{"compound": "ordered Sr0.75Ca0.25S", "space_group": "Pm-3m, no. 221", "method": "GGA-PBEsol", "formation energy [eV per atom]": -2.17}
{"compound": "Nb3Al", "space_group": "Immm", "experimental value": "Nb3Al (Pm-3n): formation enthalpy -77 kJ/mol (powder, 298 K, Knudsen effusion vapour pressure)", "method": "PET-OMat-S (machine-learned potential)", "formation energy [eV per atom]": -0.12}
{"compound": "Pd2GaSi", "space_group": "Fm-3m, no. 225", "method": "GGA-PBEsol", "formation energy [eV per atom]": -0.49}
{"compound": "U2MoOsC4", "space_group": "Pmn21", "method": "r²SCAN", "formation energy [eV per atom]": -0.22}
{"compound": "K2Co3V2O8(OH)2", "space_group": "C2/m", "method": "r²SCAN+U", "formation energy [eV per atom]": -1.88}
{"compound": "KAuSe2", "space_group": "P2/m, no. 10", "method": "r²SCAN", "formation energy [eV per atom]": -0.66}
{"compound": "Pt2CuIn", "space_group": "P4/mmm, no. 123", "method": "GGA-PBEsol", "formation energy [eV per atom]": -0.37}
{"compound": "La2Rh5B4", "space_group": "Fmmm, no. 69", "method": "r²SCAN", "formation energy [eV per atom]": -0.76}
{"compound": "MgNiGeO4", "space_group": "Imma, no. 74", "method": "r²SCAN", "formation energy [eV per atom]": -1.98}
{"compound": "Cs2KAlSb2", "space_group": "Ibam, no. 72", "method": "GGA-PBE", "formation energy [eV per atom]": -0.47}
{"compound": "TaRuSi", "space_group": "Ima2", "method": "GGA-PBE", "formation energy [eV per atom]": -0.64}
{"compound": "SrCaCu", "space_group": "Pnma, no. 62", "method": "r²SCAN", "formation energy [eV per atom]": 0.01}
{"compound": "Ca2YF7", "space_group": "P-1, no. 2", "method": "GGA-PBEsol", "formation energy [eV per atom]": -4.00}
{"compound": "LiTl2TaTe4", "space_group": "I-42m, no. 121", "method": "r²SCAN+rVV10", "formation energy [eV per atom]": -0.48}
{"compound": "Pt3Ga5Si", "space_group": "P3m1, no. 156", "method": "r²SCAN", "formation energy [eV per atom]": -0.60}
{"compound": "ScAlSe3", "space_group": "R3m, no. 160", "method": "rev-vdW-DF2", "formation energy [eV per atom]": -1.29}